Computed values

| Compound | Symmetry | Case | Functional | Remark | Result | expt. |
|---|---|---|---|---|---|---|
| ordered Mg0.5Zn0.5Se | Cm | - | PBE | - | mean electron effective mass 0.15 m_e | - |
| InCu2Sb | P-6m2 | - | PBEsol | - | lowest optical phonon at the zone centre (negative if imaginary) 111.6 cm⁻¹; resistivity from phonons at 300 K (in the basal plane) 6.252 μΩ cm; resistivity from phonons at 300 K (along c) 9.880 μΩ cm; electron-phonon coupling constant λ 0.298; electrons' mean free path at 300 K 16.64 nm | - |
| ordered Sn0.25Si0.75 | Fmm2 | (001)-plane biaxial strain: -0.5% | r2SCAN | - | lattice constant a 4.004 Å; lattice constant b 9.592 Å; lattice constant c 10.22 Å; density 3.436 g/cm³; mean distance to the nearest neighbour 2.414 Å; shortest distance from Si to its first shell of neighbours 2.370 Å | - |
| copper germanium selenide | P1 | - | r2SCAN | - | density 5.57 g/cm³; energy above competing phases 82 meV/atom; cohesive energy 3.43 eV/atom; states at Fermi level 0.46 per eV per atom | Cu2GeSe3 (ZnS type): density = 5.65 g/cm³ (directly measured, not X-ray) |
| B2 MgAg | - | in the MgHg lattice | PBEsol | - | calculated band gap 0.00 eV | unstrained MgAg (Pm-3m): band gap = 0 eV (metallic, no gap) |
| niobium diboride | R-3m | - | PBEsol | - | rise of pressure for each kelvin at fixed volume and 300 K by PBEsol 3.99 MPa/K | - |
| cubic Ti3Sb | - | - | SevenNet-0 (machine-learned potential) | - | volume 17.8 Å³/atom | volume = 17.76 Å³/atom (diffraction) |
| Co2TeO6 | P-31m | - | r2SCAN | - | formation energy -1.14 eV/atom | - |
| antifluorite dirubidium sulfide | Fm-3m | - | PBEsol | without LO-TO splitting | highest zone-center phonon frequency 146 cm-1 | - |
| Na2BeVF6 | Fm-3m | - | r2SCAN+U | - | density 3.37 g/cm³; energy above competing phases 144 meV/atom | - |
| Co2Pt2Zn | I4/mmm | - | r2SCAN | - | formation energy -0.26 eV/atom | - |
| SnGeSi4O12 | C222 | - | PBEsol | - | mean electron effective mass 0.79 m_e | - |